formula & symmetry & case & experimental value & theory & remark & result \\
\hline
thorium oxytelluride & P4/nmm, #129 & - & density = 9.72 g/cm³ (PbFCl type, X-ray density, X-ray diffraction) & r2SCAN+rVV10 & - & energy above hull 0.0 meV/atom; cohesive energy 6.84 eV/atom; density 9.58 g/cm³; formation energy with spin-orbit coupling -2.929 eV/atom \\
ZnZrSc2 & - & (110)-oriented film, about 9 Å thick (on the ordered crystal's own axes) & - & r²SCAN & - & work function 3.47 eV \\
Am3SbO3 & C2/m, #12 & - & - & r²SCAN & - & magnetisation 1.51 T; spin polarisation at Fermi level 91 % \\
FeK3O3 & C2/m, #12 & - & volume = 18.04 Å³/atom (diffraction) & r2SCAN+U & - & volume 17.9 Å³/atom \\
Be4Ni5Te & P4/nmm, #129 & - & - & r²SCAN & the magnetic order is undecided & net moment 0.02 μB/atom \\
AgYSrS3 & Pnma, #62 & - & - & r²SCAN & - & field gradient Vzz (Ag) 3.26 ×10²¹ V/m²; field gradient's asymmetry (Ag) 0.45; field gradient Vzz (Sr) 3.66 ×10²¹ V/m²; field gradient's asymmetry (Sr) 0.26; quadrupole coupling size (Sr) 27.0 MHz; highest NQR line (Sr) 4.48 MHz \\
Rh3MnS4 & P-43m, #215 & - & - & r²SCAN & elastically unstable & density 5.23 g/cm³ \\
RhEuSr3O6 & R-3c, #167 & - & - & r²SCAN & - & field gradient Vzz (Sr) -4.90 ×10²¹ V/m²; field gradient's asymmetry (Sr) 0.85; quadrupole coupling size (Sr) 36.1 MHz; highest NQR line (Sr) 5.65 MHz; field gradient Vzz (Rh) 6.80 ×10²¹ V/m²; field gradient's asymmetry (Rh) 0.00 \\
SnAg2BaSe3S & P1, #1 & p-type transport & - & r2SCAN with spin–orbit coupling & The undoped crystal's own electrons and holes change the coefficient by 10 μV/K or more up to 10¹⁸ per cm³ at 600 K and up to 10¹⁹ at 900 K, and the second set's often at heavier doping and lower temperature too. Those values hang on the gap, and on giving electrons and holes the same relaxation time. r2SCAN usually makes a gap too narrow. HSE06 gives these bands a gap of 0.98 eV & highest power factor over relaxation time (300 K) 2.8 ×10¹⁰ W/(m K² s); highest power factor over relaxation time (600 K) 7.7 ×10¹⁰ W/(m K² s); highest power factor over relaxation time (900 K) 14 ×10¹⁰ W/(m K² s) \\
CsAcF4 & P4/mmm & - & - & HSE & - & calculated band gap 8.05 eV \\
Au6Ag & P4/mmm, #123 & - & - & r²SCAN & - & mean Bader charge (Ag) 0.31 e; mean Bader charge (Au) -0.05 e \\
BaN3Br & P2_1/m, #11 & - & - & r²SCAN & - & mean electron mass 0.98 m_e \\
RuFr2O2F4 & C2/m, #12 & - & - & r²SCAN & - & electron density of states mass 11 m_e; effective density of conduction states at 300 K 9.2e+20 per cm³; distance to the next conduction band 0.03 eV; hole mass 32 m_e; hole density of states mass 30 m_e; effective density of valence states at 300 K 4.2e+21 per cm³ \\
europium(II) iodide & Pnma, #62 & 151Eu Mössbauer spectrum & - & r2SCAN+rVV10 & - & isomer shift against EuF3 (Eu) -13.9 mm/s; quadrupole coupling (Eu) -4.97 mm/s; field gradient Vzz (Eu) -3.96 ×10²¹ V/m²; field gradient's asymmetry (Eu) 0.77 \\
h-BN & P63/mmc & O on N's site & - & r2SCAN+rVV10 with HSE06 band edges & further charges may be stable; The perfect crystal gains by a distortion that a defect or a carrier set off in another calculation, so it is probably unstable at 0 K, and these numbers are for the undistorted form & unpaired electrons (charge +1) 0.00; unpaired electrons (charge 0) 1 \\
In3GeBi & P2_1/m, #11 & - & - & GGA-PBEsol & without LO-TO splitting & top optical phonon 148 cm-1 \\
FeCa2TeO6 & P-1, #2 & - & - & r2SCAN+U & - & nearest neighbours (Te–O) 1.92 Å; nearest neighbours (Fe–O) 2.02 Å; nearest neighbours (Ca–O) 2.30 Å \\
Mg2PdZn & Immm & - & - & LDA & - & density of states within about 0.4 eV of the Fermi level 0.307 states/eV per atom \\
CaCuSn2 & Immm & - & - & r²SCAN & - & mean Bader basin volume (Ca) 15.1 Å³; mean Bader basin volume (Cu) 18.6 Å³; mean Bader basin volume (Sn) 30.4 Å³ \\
FeVSb & P6_3/mmc, #194 & +3% uniaxial strain along [1-100], other dimensions held & - & HISS & - & calculated band gap 0.00 eV \\
PdFeNb2 & P4/mmm, #123 & - & - & r²SCAN & - & site moments (Nb) -0.11 μB; site moments (Fe) 1.88 μB; site moments (Pd) -0.03 μB \\
Ru5CoSc2B2 & P4/mbm, #127 & - & - & r²SCAN & - & quadrupole coupling size (Co) 8.48 MHz; highest NQR line (Co) 1.82 MHz; field gradient Vzz (B) 0.16 ×10²¹ V/m²; field gradient's asymmetry (B) 0.38; quadrupole coupling size (B) 0.153 MHz; highest NQR line (B) 0.078 MHz \\
C38H30N2O2 & P-1 & - & - & r2SCAN+rVV10 & - & electrons per atom (filled shells, C 2p) 2.8; band centre from the valence band top (filled shells, C 2p) -4.28 eV; electrons per atom (filled shells, H 1s) 0.7; band centre from the valence band top (filled shells, H 1s) -5.40 eV; electrons per atom (filled shells, O 2p) 4.7; band centre from the valence band top (filled shells, O 2p) -3.56 eV \\
Mo2NbTaC2 & P3m1, #156 & - & - & PET-OMat-S (machine-learned potential) & - & energy of formation -0.37 eV/atom \\